Computed values

trigonal BeCdSSe (space group P3m1), -1.2% equibiaxial strain in (0001) by PBEsol => lowest optical phonon at the zone centre (negative if imaginary) 71.71 cm⁻¹, mean lattice thermal conductivity at 300 K 4.491 W/(m K), lattice thermal conductivity across the c axis at 300 K 4.831 W/(m K), mean lattice thermal conductivity at 300 K with a single isotope of each element 4.546 W/(m K)
monoclinic CuZnBeSe₃ (space group Cc) by r2SCAN => net moment 0.00 μB per atom
orthorhombic Au₂TlP₂ (space group Cmcm) by r²SCAN+rVV10, for the best-conducting or the mean polarisation => energy of the lowest plasmon for the best-conducting or the mean polarisation 11.71 eV
tetragonal BaCu₂Ge₂ (space group I4/mmm), spin-paired calculation by r2SCAN => density 6.78 g/cm³, cohesive energy 3.86 eV/atom, states at Fermi level 0.37 per eV per atom
Ni5Bi2As4 (space group P-3m1) by r2SCAN => density 8.90 g/cm³, cohesive energy 3.78 eV/atom, states at Fermi level 0.47 per eV per atom
rhombohedral Ba₂LaOsO₆ (space group R-3) by r2SCAN => largest atomic moment 1.37 μB, magnetisation 0.00 T, lead of parallel spins over the best other order -48 meV per magnetic atom
LiAg2 (space group P-62m), -2.4% uniaxial strain along [1-100] by PBE => energy relative to the unstrained cell 2.172 meV/atom, uniaxial stress, positive in tension -1.405 GPa
monoclinic Nb₂WMoS₈ (space group Cm), 2D slab, 2L by PBE+D3(BJ) => cleavage energy 0.62 J/m²
orthorhombic NH₄(HF)₂F (space group Imm2) by r2SCAN => volume 8.5 Å³ per atom
1T-NbSe₂ (space group P-3m1) by r2SCAN => density 6.02 g/cm³, energy above competing phases 50 meV/atom, cohesive energy 4.79 eV/atom, states at Fermi level 0.65 per eV per atom [experiment: NbSe2 (4H): density 6.46 g/cm³]
CuReO4 (space group I-4) by PBE => net moment 0.00 μB per atom
3C-SiC (space group F-43m), +1.8% shear strain between [001] and [110] by PET-OMAD-S (machine-learned potential) => mean lattice thermal conductivity at 300 K 473.0 W/(m K), mean lattice thermal conductivity at 300 K with a single isotope of each element 551.3 W/(m K) [experiment: unstrained SiC (3C, F-43m): thermal conductivity 5 W/(cm K) (298 K)]
CaZn2P2 (space group P-3m1), at 5 GPa by LDA => volume 17.0 Å³ per atom [experiment: CaZn2P2 (P-3m1) at ambient pressure: volume 19.31 Å³/atom (diffraction)]
SrTcSbF (space group P4/nmm) by r2SCAN => energy of formation -1.79 eV per atom
monoclinic Ni₃ZnB₂ (space group C2/m) by r2SCAN => density 7.93 g/cm³, energy above competing phases -14 meV/atom, cohesive energy 4.93 eV/atom, states at Fermi level 0.31 per eV per atom
Bi₂Se₂Te, 2D slab, +2% equibiaxial in-plane strain by HSE06@PBE => calculated smallest direct gap 1.732 eV
trigonal Cr₂Te₃ (space group P-31c) by PBE => volume 25.3 Å³ per atom [experiment: volume 24.27 Å³/atom (diffraction)]
rhombohedral SrCaNb₂O₆ (space group R3) by PBEsol (remark: the magnetic order is undecided) => largest atomic moment 0.48 μB, magnetisation 0.17 T, size of the spin polarisation at Fermi level 96 %, lead of parallel spins over the best other order 1 meV per magnetic atom
monoclinic Ag₂NiMnO₄ (space group P2/m) by r²SCAN+U => density 6.93 g/cm³, energy above competing phases -51 meV/atom
trigonal K₂Na₂B₃N₃ (space group P321) by r2SCAN => volume 29.6 Å³ per atom
K2Ba2Pt (space group P63/mmc) by r2SCAN => density 3.25 g/cm³, energy above competing phases 108 meV/atom, cohesive energy 2.62 eV/atom, states at Fermi level 0.85 per eV per atom
orthorhombic NbMoS₂Br₂ (space group Imm2), spin-paired calculation by r²SCAN+rVV10 => density 5.31 g/cm³, cohesive energy 4.72 eV/atom
CdVF4 (space group Cmmm), start: HSE06 by G0W0 from HSE06 => band gap by G0W0 from HSE06 3.63 eV, least direct gap within one spin by G0W0 from HSE06 3.63 eV, splitting of the conduction edge between the spins by G0W0 from HSE06 0.20 eV, splitting of the valence edge between the spins by G0W0 from HSE06 5.36 eV
ScPtAl (space group P-62m) by r2SCAN => energy of formation -1.20 eV per atom